Calculated properties

amorphous In2O3–Ga2O3–Al2O3 (51 mol% In2O3, 32 mol% Ga2O3, 17 mol% Al2O3) | r2SCAN+rVV10 (remark: a learned potential made the glass; this method failed its lab check; its conductivities tend to be low) | Allen-Feldman thermal conductivity (100 K) 0.426 W/(m K) | Allen-Feldman thermal conductivity (150 K) 0.566 W/(m K) | Allen-Feldman thermal conductivity (200 K) 0.662 W/(m K) | Allen-Feldman thermal conductivity (250 K) 0.729 W/(m K) | Allen-Feldman thermal conductivity (400 K) 0.834 W/(m K) | Allen-Feldman thermal conductivity (500 K) 0.866 W/(m K)
RhPt2Au in R-3m | r2SCAN meta-GGA | interband ε2 (3 eV) 13 | interband ε2 (5 eV) 4.9
Ni8AgAu in P2/m | PBEsol+DMFT | computed band gap 0.00 eV
MnN in F-43m, #216 | r2SCAN+rVV10 | mass that the first step takes up as Mg 8.8 %
ordered Mg0.5Zn0.5Te in Pmn21, #31, p-type carriers | HSE06+SOC | Seebeck coefficient at 600 K (doping 1e+18 per cm³) 589 μV/K | Seebeck coefficient at 600 K (doping 1e+19 per cm³) 392 μV/K | Seebeck coefficient at 600 K (doping 1e+20 per cm³) 205 μV/K | Seebeck coefficient at 600 K (doping 1e+21 per cm³) 64 μV/K
Ba2CaUO6 in P21/c, #14 | r2SCAN shifted to the HSE06 gap+SOC | refractive index at long wavelengths 1.94 | electronic permittivity 3.77 | refractive index at 589 nm 1.98 | birefringence at long wavelengths 0.016 | birefringence at 589 nm 0.017 | Abbe number 36
Ba2HgSbP in P21/m | r2SCAN+rVV10 | distance to the next valence band 0.58 eV
NaScTe2 in P-3m1, #164 | HSE06 hybrid DFT | computed band gap 1.48 eV [experiment: NaScTe2 (R-3m): band gap 1.2 eV (powder, optical absorption)]